DFT results

Calculations on Li3PO4 (P-43m, cubic) with DD-r2SCANH yield a computed smallest valence-to-conduction band gap at the same k-point of 10.86 eV. When Li3PO4 (Pnma) is measured, the optical gap is 8.37 eV (single crystal, 78 K, optical absorption edge at K = 100 cm-1).